## Nb3Sn (β-W type, Pm-3n, 8 atoms per cell, sintered at 1000 C)
Experimental results
unit-cell volume: 148.2 Å³

## C5H6ON2Se (P21/c, 60 atoms per cell, 120 K, diffraction)
Experimental results
unit-cell volume: 620.7 Å³